DFT results

PdGa2 [Fm-3m] by DFT-r2SCAN -> ρ 7.87 g/cm3, energy relative to competing phases 20 meV atom⁻¹, cohesive energy E_c 3.70 eV atom⁻¹, DOS at E_F 0.35 per eV per atom
delta′-NbN [P63/mmc], +2% biaxial strain in the (0001) plane by DFT-PBEsol -> lowest zone-center optical phonon frequency (negative if imaginary) 158.7 cm⁻¹, phonon-limited basal-plane resistivity at 300 K 16.83 micro-ohm cm, ρ_c (phonon-limited, 300 K) 13.74 micro-ohm cm, electron-phonon coupling parameter 0.219, electronic mean free path at T = 300 K 13.08 nm [measured: unstrained NbN (phase not stated): resistivity = 78 μΩ cm, electron–phonon coupling constant = 0.95 (femtosecond pump-probe reflectivity)]
SrCu2O2 [I41/amd], (001)-oriented surface by r2SCAN+rVV10 -> specific surface energy 1.22 J/m²
ZnBe5N4 [P63mc] by DFT-r2SCAN -> net magnetization 0.00 Bohr magnetons per atom
NaAgF6 [R-3] by DFT-r2SCAN -> mean atomic volume 13.9 Å3/atom
tin diselenide (SnSe2), 2D form, bilayer, 180° twist, Se on top of Se by MACE-MPA-0+D3(BJ) (machine-learned potential) -> interlayer binding energy of the bilayer 0.232 J/m²
RbOH·H2O [Cmc21] by DFT-PBE -> ρ 2.70 g/cm3, energy relative to competing phases -56 meV atom⁻¹, cohesive energy E_c 3.53 eV atom⁻¹
Ta2GeC [P63/mmc] by DFT-r2SCAN -> charge-current spin polarization P_j (majority spin positive) 0.0 %, ħω_p (minimum over directions) 4.53 eV, maximum plasma frequency over all directions 5.15 eV, ρλ product 15.1 10⁻¹⁶ Ω m², ρλ figure of merit along the optimum axis 13.0 10⁻¹⁶ Ω m², ρλ figure of merit along the least favorable axis 16.5 10⁻¹⁶ Ω m²
titanium nitride (TiN), pressurized to 6 GPa by DFT-PBEsol -> near-Fermi-level density of states (DOS, window half-width ≈ 0.2 eV) 0.393 states/eV per atom, average v_F 7.458 10⁵ m/s, unscreened plasma energy averaged over polarisation directions 8.044 eV, ⟨ρλ⟩ (orientational average) 5.886 10⁻¹⁶ Ω m² [measured: TiN (Fm-3m) at ambient pressure: plasma energy = 7 eV]
beta-chromium oxyhydroxide [Pmn21] by spin-polarised G₀W₀@HSE06 -> energy of the lowest unoccupied d state relative to the CBM (G0W0 on HSE06) 0.00 eV
EuZnSi [P63/mmc] by DFT-r2SCAN -> mean atomic volume 22.0 Å3/atom [measured: volume = 23.02 Å³/atom (diffraction)]
B3 zinc oxide, +2.25% (001) biaxial strain by RPBE -> E_strain 3.691 meV atom⁻¹, direction-averaged in-plane stress σ_ip (positive for tension) 2.086 GPa
BeMnAlO4 [Imma] by r2SCAN+U -> calculated E_gap 1.01 eV
VMo2P [I-42m] by DFT-r2SCAN -> energy relative to competing phases -1 meV atom⁻¹, DOS at E_F 0.48 per eV per atom
sodium hexafluorotitanate (Na2TiF6) [P-3m1] by DFT-r2SCAN -> ρ 2.89 g/cm3, energy relative to competing phases 37 meV atom⁻¹, cohesive energy E_c 4.77 eV atom⁻¹ [measured: density = 2.78 g/cm³ (hexagonal)]
HgZnP [F-43m] by DFT-PBEsol -> ΔH_f 0.27 eV atom⁻¹
CaCoRh2Si2 [Cmmm] by DFT-r2SCAN -> energy relative to competing phases 98 meV atom⁻¹
cadmium metaarsenate (CdAs2O6) [P-31m] by DFT-r2SCAN -> ρ 5.97 g/cm3, energy relative to competing phases -65 meV atom⁻¹, cohesive energy E_c 4.06 eV atom⁻¹
La3O4Br [Cm] by DFT-r2SCAN -> ΔH_f -3.46 eV atom⁻¹
Mn3Fe2O8 [C2/m] by r2SCAN+U -> calculated minimum vertical gap between the valence and conduction bands 1.51 eV
BaTaNbO6 [Pc] by DFT-r2SCAN (remark: without LO-TO splitting) -> maximum zone-center phonon frequency (no LO-TO splitting) 835 cm⁻¹
Sn3SSe5 [Cm], 2D form, N = 4 layers by r2SCAN+D3(BJ) -> cleavage energy E_cl 0.31 J/m²
LiBaBr3 [R-3c] by r2SCAN+rVV10 -> ρ 4.57 g/cm3, energy relative to competing phases 46 meV atom⁻¹, cohesive energy E_c 3.84 eV atom⁻¹
Cs2GeI4Br2 [Imm2] by DFT-HSE06 -> calculated E_gap 0.42 eV